DFT results

PBEsol gives HfGeSe [P4/nmm] a lowest optical phonon at the zone centre (negative if imaginary) of 88.76 cm⁻¹, a mean linear thermal expansion coefficient at 300 K of 9.432 10⁻⁶/K, a thermal expansion coefficient across the c axis at 300 K of 9.287 10⁻⁶/K, a thermal expansion coefficient along the c axis at 300 K of 9.722 10⁻⁶/K, a mean Grüneisen parameter at 300 K of 1.633 and a heat capacity at constant pressure at 300 K of 71.88 J/(mol K).

PBEsol gives MgHg3S4 [P-43m] a lowest optical phonon at the zone centre (negative if imaginary) of 20.62 cm⁻¹, a mean linear thermal expansion coefficient at 300 K of 2.426 10⁻⁶/K, a mean Grüneisen parameter at 300 K of 0.279, a heat capacity at constant pressure at 300 K of 184.88 J/(mol K) and an entropy at 298.15 K of 314.40 J/(mol K).

r2SCAN gives WMoIrPt [Pmmm] a lowest optical phonon at the zone centre (negative if imaginary) of 88.79 cm⁻¹, a mean linear thermal expansion coefficient at 300 K of 6.784 10⁻⁶/K, a mean Grüneisen parameter at 300 K of 2.512, a heat capacity at constant pressure at 300 K of 98.36 J/(mol K) and an entropy at 298.15 K of 141.08 J/(mol K).

PBEsol gives PdAl2 [Fm-3m] a lowest optical phonon at the zone centre (negative if imaginary) of 242.8 cm⁻¹, a mean linear thermal expansion coefficient at 300 K of 9.603 10⁻⁶/K, a mean Grüneisen parameter at 300 K of 1.537, a heat capacity at constant pressure at 300 K of 69.96 J/(mol K) and an entropy at 298.15 K of 85.95 J/(mol K).

PBEsol predicts that Ba2AuAs [Fm-3m] has a lowest optical phonon at the zone centre (negative if imaginary) of 55.86 cm⁻¹, a mean linear thermal expansion coefficient at 300 K of 16.89 10⁻⁶/K, a mean Grüneisen parameter at 300 K of 1.549, a heat capacity at constant pressure at 300 K of 100.84 J/(mol K) and an entropy at 298.15 K of 209.76 J/(mol K).

PET-OMAD-S (machine-learned potential) predicts that MgLu3C [Pm-3m] has a lowest optical phonon at the zone centre (negative if imaginary) of 82.55 cm⁻¹, a mean linear thermal expansion coefficient at 300 K of 8.475 10⁻⁶/K, a mean Grüneisen parameter at 300 K of 1.136, a heat capacity at constant pressure at 300 K of 115.70 J/(mol K) and an entropy at 298.15 K of 179.40 J/(mol K).

PET-OMAD-S (machine-learned potential) predicts that NiB [Pnma] has a lowest optical phonon at the zone centre (negative if imaginary) of 177.6 cm⁻¹, a mean linear thermal expansion coefficient at 300 K of 8.890 10⁻⁶/K, a mean Grüneisen parameter at 300 K of 1.835, a heat capacity at constant pressure at 300 K of 37.64 J/(mol K) and an entropy at 298.15 K of 34.52 J/(mol K). Experimentally, NiB (Cmcm) has a heat capacity of 34.63 J/(mol K) (298.15 K) and a standard entropy of 30.1 J/(mol K) (298 K).

PET-OMAD-S (machine-learned potential) predicts that Bi2O2Se [I4/mmm] (at 10 GPa) has a lowest optical phonon at the zone centre (negative if imaginary) of 79.06 cm⁻¹, a mean linear thermal expansion coefficient at 300 K of 11.71 10⁻⁶/K, a thermal expansion coefficient across the c axis at 300 K of 4.894 10⁻⁶/K, a thermal expansion coefficient along the c axis at 300 K of 25.34 10⁻⁶/K, a mean Grüneisen parameter at 300 K of 2.085 and a heat capacity at constant pressure at 300 K of 112.35 J/(mol K). As measured, Bi2O2Se (I4/mmm) at ambient pressure has a linear thermal expansion coefficient of 28.2 10⁻⁶/K (along c, 298 to 398 K, X-ray diffraction).